1. rock-salt rubidium chloride (RbCl): DFT-PBE mean coefficient of linear thermal expansion at T = 300 K 41.41 ppm/K, Grüneisen parameter at 300 K 1.628, C_p at 300 K 52.10 J/(mol K), 298.15 K entropy 98.32 J/(mol K); vs lab value: linear thermal expansion coefficient = 36 10⁻⁶/K (293 K), Grüneisen parameter = 0 (NaCl structure, thermodynamic, low temperature), heat capacity = 52.3 J/(mol K) (298.15 K), standard entropy = 95.9 J/(mol K) (298.15 K, evaluated compilation)
2. caesium iodide (CsI) (space group #225): DFT-PBEsol mean coefficient of linear thermal expansion at T = 300 K 40.60 ppm/K, Grüneisen parameter at 300 K 1.656, C_p at 300 K 52.64 J/(mol K), 298.15 K entropy 126.22 J/(mol K); vs lab value: CsI (CsCl structure, Pm-3m): Grüneisen parameter = 2.01 (high-temperature limit); CsI (CsCl type, Pm-3m): heat capacity = 51.52 J/(mol K); CsI (Pm-3m): standard entropy = 127 J/(mol K) (298 K); CsI (cubic, Pm-3m): linear thermal expansion coefficient = 50 10⁻⁶/K (single crystal)
3. rock-salt lead(II) selenide (PbSe): DFT-PBEsol mean coefficient of linear thermal expansion at T = 300 K 19.71 ppm/K, Grüneisen parameter at 300 K 2.213, C_p at 300 K 51.08 J/(mol K), 298.15 K entropy 101.58 J/(mol K); vs lab value: linear thermal expansion coefficient = 19.4 10⁻⁶/K (295 K), Grüneisen parameter = 2 (powder, 298 K, thermodynamic), heat capacity = 50.3 J/(mol K) (NaCl type, 300 K), standard entropy = 102.5 J/(mol K) (298 K)
4. Ba3SrTe4 (space group Pm-3m): DFT-PBEsol mean coefficient of linear thermal expansion at T = 300 K 15.03 ppm/K, Grüneisen parameter at 300 K 1.470, C_p at 300 K 200.56 J/(mol K), 298.15 K entropy 394.64 J/(mol K)
5. ordered Zn0.75Cd0.25Se (space group #8): PET-OMAD-S (machine-learned potential) mean coefficient of linear thermal expansion at T = 300 K 6.747 ppm/K, Grüneisen parameter at 300 K 0.712, C_p at 300 K 47.80 J/(mol K), 298.15 K entropy 77.14 J/(mol K)
6. iridium (Ir): DFT-PBEsol mean coefficient of linear thermal expansion at T = 300 K 6.096 ppm/K, Grüneisen parameter at 300 K 2.440, C_p at 300 K 24.87 J/(mol K), 298.15 K entropy 35.19 J/(mol K); vs lab value: linear thermal expansion coefficient = 6.8 10⁻⁶/K (approximate design value), Grüneisen parameter = 1.97, heat capacity = 25.8 J/(mol K) (293 K, listed as c_v), standard entropy = 36.4 J/(mol K) (fcc, 298 K)
7. zinc(II) selenide (ZnSe): DFT-PBE mean coefficient of linear thermal expansion at T = 300 K 8.695 ppm/K, Grüneisen parameter at 300 K 0.885, C_p at 300 K 47.88 J/(mol K), 298.15 K entropy 74.42 J/(mol K); vs lab value: linear thermal expansion coefficient = 7.1 10⁻⁶/K (273 K), Grüneisen parameter = 0.75 (high-temperature value, thermal expansion), heat capacity = 49 J/(mol K) (300 K), standard entropy = 71.1 J/(mol K) (cubic, 298 K)
8. Li (space group Im-3m), at 3 GPa: PET-OMAD-S (machine-learned potential) mean coefficient of linear thermal expansion at T = 300 K 22.95 ppm/K, Grüneisen parameter at 300 K 0.706, C_p at 300 K 22.35 J/(mol K), 298.15 K entropy 25.81 J/(mol K); vs lab value: Li (Im-3m) at ambient pressure: linear thermal expansion coefficient = 47.1 10⁻⁶/K (300 K), Grüneisen parameter = 0.9 (298 K), heat capacity = 24.41 J/(mol K) (273 to 373 K, mean over 0-100 C), standard entropy = 28.4 J/(mol K) (298 K)
9. zircon-type LuVO4 (space group I41/amd): DFT-PBEsol mean coefficient of linear thermal expansion at T = 300 K 3.868 ppm/K, Grüneisen parameter at 300 K 0.694, C_p at 300 K 112.20 J/(mol K), 298.15 K entropy 122.40 J/(mol K); vs lab value: linear thermal expansion coefficient = 6.34 10⁻⁶/K (zircon, 298 to 1273 K, average over axes, high-temperature XRD)
10. V (space group Im-3m), at 12 GPa: DFT-PBEsol mean coefficient of linear thermal expansion at T = 300 K 6.206 ppm/K, Grüneisen parameter at 300 K 1.388, C_p at 300 K 24.10 J/(mol K), 298.15 K entropy 28.02 J/(mol K); vs lab value: V (Im-3m) at ambient pressure: Grüneisen parameter = 1.29, standard entropy = 7.01 cal/(mol K) (298 K); V (bcc, Im-3m) at ambient pressure: linear thermal expansion coefficient = 8.3 10⁻⁶/K (296 to 373 K), heat capacity = 24.9 J/(mol K) (298 K)
11. aluminium phosphide (AlP) (space group #119): PET-OMAD-S (machine-learned potential) mean coefficient of linear thermal expansion at T = 300 K 2.778 ppm/K, Grüneisen parameter at 300 K 0.412, C_p at 300 K 41.46 J/(mol K), 298.15 K entropy 43.12 J/(mol K); vs lab value: AlP (zinc blende, F-43m): linear thermal expansion coefficient = 4.5 10⁻⁶/K; AlP (zincblende, F-43m): heat capacity = 42.2 J/(mol K), standard entropy = 47.3 J/(mol K) (298.15 K)
12. molybdenum (Mo), at a pressure of 5 GPa: DFT-PBEsol mean coefficient of linear thermal expansion at T = 300 K 4.416 ppm/K, Grüneisen parameter at 300 K 1.542, C_p at 300 K 23.65 J/(mol K), 298.15 K entropy 28.01 J/(mol K); vs lab value: Mo (Im-3m) at ambient pressure: linear thermal expansion coefficient = 5.3 10⁻⁶/K (273 to 293 K), heat capacity = 24.9 J/(mol K) (300 K), standard entropy = 28.71 J/(mol K) (298 K); Mo (bcc, Im-3m) at ambient pressure: Grüneisen parameter = 1.6 (293 K)
13. Ca3CdO4 (space group #221): DFT-PBEsol mean coefficient of linear thermal expansion at T = 300 K 12.27 ppm/K, Grüneisen parameter at 300 K 1.693, C_p at 300 K 174.24 J/(mol K), 298.15 K entropy 178.00 J/(mol K)
14. HgAlGaS4 (space group I-4): PET-OMAD-S (machine-learned potential) mean coefficient of linear thermal expansion at T = 300 K 9.144 ppm/K, Grüneisen parameter at 300 K 0.650, C_p at 300 K 155.89 J/(mol K), 298.15 K entropy 215.46 J/(mol K)
15. Na3Sc2InS6 (space group C2/m): PET-OMAD-S (machine-learned potential) mean coefficient of linear thermal expansion at T = 300 K 17.21 ppm/K, Grüneisen parameter at 300 K 1.346, C_p at 300 K 283.0 J/(mol K), 298.15 K entropy 360.2 J/(mol K)
16. zinc-blende Sn0.5Si0.5: PET-OMAD-S (machine-learned potential) mean coefficient of linear thermal expansion at T = 300 K 5.027 ppm/K, Grüneisen parameter at 300 K 0.623, C_p at 300 K 22.50 J/(mol K), 298.15 K entropy 31.96 J/(mol K)
17. carobbiite (potassium fluoride) (KF): DFT-PBEsol mean coefficient of linear thermal expansion at T = 300 K 32.32 ppm/K, Grüneisen parameter at 300 K 1.579, C_p at 300 K 49.36 J/(mol K), 298.15 K entropy 66.36 J/(mol K); vs lab value: linear thermal expansion coefficient = 31.7 10⁻⁶/K (295 K, compiled room-temperature measurements), Grüneisen parameter = 1.5, heat capacity = 49.113 J/(mol K) (298.15 K, from polynomial fit to data), standard entropy = 66.57 J/(mol K) (298 K)
18. cubic perovskite potassium tantalum oxide (KTaO3): DFT-PBEsol mean coefficient of linear thermal expansion at T = 300 K 6.682 ppm/K, Grüneisen parameter at 300 K 1.550, C_p at 300 K 101.90 J/(mol K), 298.15 K entropy 109.55 J/(mol K); vs lab value: linear thermal expansion coefficient = 6.7 10⁻⁶/K (cubic perovskite, single crystal), Grüneisen parameter = 1.3 (perovskite, single crystal, 298 K), heat capacity = 100 J/(mol K) (powder, 303.15 K, differential scanning calorimetry)
19. rock-salt ScSe (space group Fm-3m): PET-OMAD-S (machine-learned potential) mean coefficient of linear thermal expansion at T = 300 K 10.41 ppm/K, Grüneisen parameter at 300 K 1.505, C_p at 300 K 47.58 J/(mol K), 298.15 K entropy 64.16 J/(mol K)
20. rock-salt yttrium monosulphide (YS) (space group #225), at a pressure of 0.5 GPa: DFT-PBEsol mean coefficient of linear thermal expansion at T = 300 K 10.53 ppm/K, Grüneisen parameter at 300 K 1.774, C_p at 300 K 46.88 J/(mol K), 298.15 K entropy 59.34 J/(mol K)
21. B1 potassium hydride (KH): DFT-PBE (remark: doubtful) mean coefficient of linear thermal expansion at T = 300 K 39.97 ppm/K, Grüneisen parameter at 300 K 1.200, C_p at 300 K 40.02 J/(mol K), 298.15 K entropy 51.76 J/(mol K); vs lab value: linear thermal expansion coefficient = 39 10⁻⁶/K (293 to 673 K), heat capacity = 37.91 J/(mol K)
22. Ga4N3P (space group #215): DFT-PBEsol mean coefficient of linear thermal expansion at T = 300 K 5.107 ppm/K, Grüneisen parameter at 300 K 0.927, C_p at 300 K 156.08 J/(mol K), 298.15 K entropy 157.92 J/(mol K)
23. ordered CuAl0.5In0.5Te2 (space group #82): PET-OMAD-S (machine-learned potential) mean coefficient of linear thermal expansion at T = 300 K 8.156 ppm/K, Grüneisen parameter at 300 K 0.906, C_p at 300 K 95.96 J/(mol K), 298.15 K entropy 163.88 J/(mol K)
24. rock-salt SrO (space group Fm-3m): DFT-PBE mean coefficient of linear thermal expansion at T = 300 K 14.28 ppm/K, Grüneisen parameter at 300 K 1.700, C_p at 300 K 46.24 J/(mol K), 298.15 K entropy 56.88 J/(mol K); vs lab value: linear thermal expansion coefficient = 13.7 10⁻⁶/K (NaCl type, 273 to 573 K), Grüneisen parameter = 1.74, heat capacity = 45 J/(mol K) (298.15 K, evaluated compilation), standard entropy = 54.4 J/(mol K) (298.15 K, evaluated compilation)
25. W (space group Im-3m): PET-OMAD-S (machine-learned potential) mean coefficient of linear thermal expansion at T = 300 K 5.202 ppm/K, Grüneisen parameter at 300 K 1.828, C_p at 300 K 24.00 J/(mol K), 298.15 K entropy 33.85 J/(mol K); vs lab value: linear thermal expansion coefficient = 4.6 10⁻⁶/K (bcc, 300 K), Grüneisen parameter = 1.54 (293 K), heat capacity = 23.9 J/(mol K) (298 K), standard entropy = 7.8 cal/(mol K) (Na type (bcc), 298 K)
26. CsCl-type rhodium aluminide (RhAl): PET-OMAD-S (machine-learned potential) mean coefficient of linear thermal expansion at T = 300 K 9.518 ppm/K, Grüneisen parameter at 300 K 1.919, C_p at 300 K 45.38 J/(mol K), 298.15 K entropy 50.66 J/(mol K)
27. Hf3NbC4 (space group Pm-3m): DFT-PBEsol mean coefficient of linear thermal expansion at T = 300 K 5.692 ppm/K, Grüneisen parameter at 300 K 1.764, C_p at 300 K 152.08 J/(mol K), 298.15 K entropy 153.44 J/(mol K)
28. B1 lithium bromide (LiBr): DFT-PBEsol mean coefficient of linear thermal expansion at T = 300 K 43.39 ppm/K, Grüneisen parameter at 300 K 1.913, C_p at 300 K 50.60 J/(mol K), 298.15 K entropy 71.86 J/(mol K); vs lab value: linear thermal expansion coefficient = 49.8 10⁻⁶/K (300 K), Grüneisen parameter = 1.94 (NaCl structure, from thermal data), heat capacity = 11.69 cal/(mol K) (298 K), standard entropy = 74.27 J/(mol K) (298.15 K)
29. LiH (space group Fm-3m): DFT (LDA) (remark: doubtful) mean coefficient of linear thermal expansion at T = 300 K 25.75 ppm/K, Grüneisen parameter at 300 K 1.080, C_p at 300 K 26.66 J/(mol K), 298.15 K entropy 17.192 J/(mol K); vs lab value: linear thermal expansion coefficient = 36.1 10⁻⁶/K (NaCl type, 293 K, true coefficient, dilatometry), heat capacity = 27.9 J/(mol K) (298.15 K), standard entropy = 20 J/(mol K) (298.15 K, evaluated compilation)
30. ordered K0.5Na1.5O (space group #224): PET-OMAD-S (machine-learned potential) mean coefficient of linear thermal expansion at T = 300 K 27.60 ppm/K, Grüneisen parameter at 300 K 1.528, C_p at 300 K 71.55 J/(mol K), 298.15 K entropy 91.41 J/(mol K)
31. barium metal (Ba) (space group #229), at a pressure of 1.5 GPa: DFT-PBEsol mean coefficient of linear thermal expansion at T = 300 K 8.296 ppm/K, Grüneisen parameter at 300 K 0.385, C_p at 300 K 25.71 J/(mol K), 298.15 K entropy 60.68 J/(mol K); vs lab value: Ba (Im-3m) at ambient pressure: linear thermal expansion coefficient = 18 10⁻⁶/K (350 K); Ba (bcc, Im-3m) at ambient pressure: Grüneisen parameter = 0.86, heat capacity = 28.07 J/(mol K) (298 K), standard entropy = 62.8 J/(mol K) (298 K)
32. ordered Al0.75In0.25 (space group #221): PET-OMAD-S (machine-learned potential) mean coefficient of linear thermal expansion at T = 300 K 2.421 ppm/K, Grüneisen parameter at 300 K 0.223, C_p at 300 K 23.83 J/(mol K), 298.15 K entropy 37.20 J/(mol K)